First-principles data

| crystal | space group | measured | theory | remark | energy of formation [eV/atom] |
|---|---|---|---|---|---|
| NbZrTa₄C₂N₄ | Cm, monoclinic | - | MACE-MPA-0 (machine-learned potential) | - | -0.79 |
| PbSc | P4/mmm, tetragonal | - | r2SCAN | - | -0.43 |
| GaAl₃La₂Ca₂Si₄ | Cm, monoclinic | - | r2SCAN | - | -0.58 |
| YScPd2 | Fm-3m | - | r2SCAN | - | -0.89 |
| CuCaSi₂ | P2₁/m, monoclinic | - | r2SCAN | - | -0.43 |
| OsPdS₃ | Pca2₁, orthorhombic | - | r2SCAN+rVV10 | - | -0.42 |
| SbPS | P1, triclinic | - | r2SCAN+rVV10 | - | -0.06 |
| HfTlSe₂F | P2₁/m, monoclinic | - | r2SCAN+rVV10 | - | -1.83 |
| V₂ZnBa₂O₈ | P2₁/c, monoclinic | - | LDA | - | -2.88 |
| MoTaTi₂Se₈ | Cm, monoclinic | - | rVV10 | - | -0.77 |
| MgCs₂Br₄ | I4/mmm, tetragonal | - | vdW-DF-C09 | - | -2.12 |
| YbNaP₂S₆ | P-1, triclinic | - | r2SCANh | - | -1.02 |
| Tl3Cr2NpSe6 | C2/m | - | r2SCAN+rVV10 | - | -0.90 |
| CoTaSi | Pnma, orthorhombic | - | PBEsol | - | -0.80 |
| ZnFeSc₂ | P4/mmm, tetragonal | - | r2SCAN | - | -0.18 |
| Zr2Ta2C3Si | Imm2 | - | rev-vdW-DF2 | doubtful: it includes the strain energy of another functional's geometry | -0.48 |
| SrPdP | P213 | - | r2SCAN | - | -1.10 |
| GaAu₃La₄ | Pmm2, orthorhombic | - | r2SCAN | - | -0.81 |
| YSrBaSbO₆ | I-4, tetragonal | - | LAK | doubtful: it includes the strain energy of another functional's geometry | -3.02 |
| CaRb₂H₂F₂ | I4/mmm, tetragonal | - | r2SCAN | - | -1.93 |
| AlIn₂La₈ | C2/m, monoclinic | - | r2SCAN | - | -0.33 |
| NaFe4As12 | Im-3 | - | r2SCAN | - | -0.15 |
| Pb₂Ti₆O | P-3m1, trigonal | - | r2SCAN | doubtful: it includes the strain energy of another functional's geometry | -0.77 |
| WNiO₄ | P2/c, monoclinic | formation enthalpy -1130 kJ/mol (298 K, Kubaschewski's thermochemical tables) | r2SCAN+D3 | - | -2.00 |
| RhCo₃O₈ | R-3m, rhombohedral | - | rVV10 | doubtful | -0.95 |
| Al₃LaSi | I4mm, tetragonal | - | r2SCAN | - | -0.40 |
| CuTaSe3 | Pnma | - | r2SCAN | - | -0.72 |
| BiYRb₂O₄ | P2/m, monoclinic | - | r2SCAN | - | -2.15 |
| CoSb3 | Im-3 | formation enthalpy -16 kcal/mol, or -0.173 eV/atom (single crystal, 298 K) | r2SCAN | - | -0.14 |
| Cu₂Si | Fm-3m, cubic | - | r2SCAN | - | 0.07 |
| Al₂CuRu₃ | P4/mmm, tetragonal | - | MACE-MPA-0 (machine-learned potential) | - | -0.28 |
| Y3As4 | I-43d | - | r2SCAN | - | -1.27 |